With r2SCAN+U+rVV10, we obtain for BiI3-type iron trichloride (at T = 300 K) a lattice thermal conductivity κL in the a direction of 4.6 W/(m·K), a κ_lat (b axis) of 4.6 W/(m·K) and a lattice thermal conductivity κl in the c direction of 0.83 W/(m·K).

Calculations on NaBeInF4 (P21/m) with r2SCAN+rVV10 yield an effective hole mass along the ab-plane normal of 1.7 m_0, an effective mass of holes in the b direction of 1.8 m_0 and an a-axis hole effective mass of 11 m_0.

Calculations on Ag2FeGeS4 (I-42m) with r2SCAN meta-GGA yield an E_above_hull of 14 meV per atom, an E_coh of 3.63 eV/atom and a crystallographic density Dx of 4.59 g/cm3.

With r2SCAN+rVV10, we obtain for Tl2TaSCl5 (I4mm) an ab-plane effective electron mass of 1.1 m_0 and an effective electron mass in the c direction of 9.5 m_0.

Calculations on YNb4S8 (P63/mmc) with r2SCAN meta-GGA yield a net magnetization of 0.04 μ_B/atom.

As measured, C6H16Cl6N4O4Re (P-1) has a volume of 11.73 Å³/atom (100 K, diffraction). Calculations on C6H16Cl6N4O4Re (P-1) with r2SCAN+rVV10 yield an atomic volume of 11.4 A^3/atom.

Calculations on HgSbAs (P3m1) with GGA-PBEsol yield a single-crystal elastic constant C13 of 31.58 GPa, a single-crystal elastic constant C33 of 49.11 GPa, a single-crystal elastic constant C44 of 17.91 GPa, a Hill-averaged Poisson ratio of 0.315, a longitudinal wave velocity of the polycrystalline aggregate of 2.698 km s⁻¹ and a S-wave velocity of the polycrystalline material of 1.403 km s⁻¹.

Calculations on VIr3 (Pm-3m) (at 9 GPa) with PBEsol+DMFT yield a calculated Eg of 0.00 eV.

Calculations on Mn substituting for Cu in MgCu4Bi (F-43m) (1 in 16) with DFT-LDA yield a near-EF spin polarization of -11.41 %, a net spin magnetisation per cell of 3.618 μB and a maximum site-projected spin moment of 3.371 μB.

With r2SCAN meta-GGA, we obtain for Zn2TeSe (I-42d) (remark: signs depend on the cell's orientation) a d14 coefficient for second-harmonic generation of -35.4 pm/V.

With r2SCAN meta-GGA, we obtain for VFe2Pd9 (P4/mmm) a net magnetization of 0.88 μ_B/atom.

Calculations on Lu2GeO5 (P21/c) with r2SCAN meta-GGA yield a position of the strongest infrared absorption band of 379 cm-1, an IR intensity of the most intense mode of 817 km/mol, a sum of IR intensities of 5382 km/mol and a highest longitudinal-optic (LO) polar mode frequency of 858 cm-1.

With r2SCAN meta-GGA, we obtain for Sc4Au2In5 (P2/m) an E_form of -0.62 eV/atom.

With r2SCAN meta-GGA, we obtain for Zr2InB2 (Cmmm) a single-crystal elastic constant C11 of 340 GPa, a single-crystal elastic constant C12 of 80.6 GPa, a single-crystal elastic constant C13 of 49.5 GPa, a single-crystal elastic constant C22 of 107 GPa, a single-crystal elastic constant C23 of 101 GPa and a single-crystal elastic constant C33 of 251 GPa.

Calculations on Sc6TeO12 (R-3) (at T = 600 K) with r2SCAN meta-GGA yield a phonon thermal conductivity in the a direction inside one 100 nm grain of 3.1 W/(m·K), a lattice thermal conductivity κL of an individual 100 nm crystallite along the b axis of 3.1 W/(m·K) and an intragranular κ_lat along the c axis (grain size 100 nm) of 3.7 W/(m·K).

Calculations on ThOBr (R-3m) with r2SCAN+rVV10 shifted to the HSE06 gap yield a refractive index perpendicular to the c axis at 589 nm of 3.19 and a n (E ∥ c, λ = 589 nm) of 1.72.